Q: What does harmonic phonons in HSE06 (as a correction to r²SCAN's) give for orthorhombic LaInO3?
A: The vibrational entropy at 298 K by HSE06 is 120.0 J/(mol K), the harmonic heat capacity at 298 K by HSE06 is 104.0 J/(mol K), the ratio of the lowest phonon gap's upper edge to its lower (1 if there is no gap) by HSE06 is 1.04, the highest phonon at Γ without the LO shift by HSE06 is 618 cm⁻¹, the most imaginary phonon (negative, or 0 if there is none) by HSE06 is 0 cm⁻¹ and the lowest optical phonon at Γ (negative if imaginary) by HSE06 is 74 cm⁻¹.

Task: estimate the harmonic phonons in HSE06 (as a correction to r²SCAN's) result for Sr6BiAl(BO3)6 (R-3).
Answer: vibrational entropy at 298 K by HSE06 621 J/(mol K), harmonic heat capacity at 298 K by HSE06 541 J/(mol K), ratio of the lowest phonon gap's upper edge to its lower (1 if there is no gap) by HSE06 1.07, highest phonon at Γ without the LO shift by HSE06 1361 cm⁻¹, most imaginary phonon (negative, or 0 if there is none) by HSE06 0 cm⁻¹ and lowest optical phonon at Γ (negative if imaginary) by HSE06 72 cm⁻¹

Q: What does harmonic phonons in HSE06 (as a correction to r²SCAN's, with PBEsol+U's Born charges) give for monoclinic Rb4Fe2O5 (C2/c)?
A: The vibrational entropy at 298 K by HSE06 is 360 J/(mol K), the harmonic heat capacity at 298 K by HSE06 is 236 J/(mol K), the ratio of the lowest phonon gap's upper edge to its lower (1 if there is no gap) by HSE06 is 1.08, the highest phonon at Γ without the LO shift by HSE06 is 760 cm⁻¹, the most imaginary phonon (negative, or 0 if there is none) by HSE06 is 0 cm⁻¹ and the lowest optical phonon at Γ (negative if imaginary) by HSE06 is 27 cm⁻¹.

Q: What does harmonic phonons in HSE06 (as a correction to r²SCAN's) give for delafossite CuGaO2 (R-3m)?
A: The vibrational entropy at 298 K by HSE06 is 81.2 J/(mol K), the harmonic heat capacity at 298 K by HSE06 is 76.8 J/(mol K), the ratio of the lowest phonon gap's upper edge to its lower (1 if there is no gap) by HSE06 is 1.12, the highest phonon at Γ without the LO shift by HSE06 is 729 cm⁻¹, the most imaginary phonon (negative, or 0 if there is none) by HSE06 is 0 cm⁻¹ and the lowest optical phonon at Γ (negative if imaginary) by HSE06 is 130 cm⁻¹.
Experiment gives it a standard entropy of 83.3 J/(mol K) (298 K) and a highest zone-centre phonon of 729 cm⁻¹ (rhombohedral delafossite, Raman spectroscopy).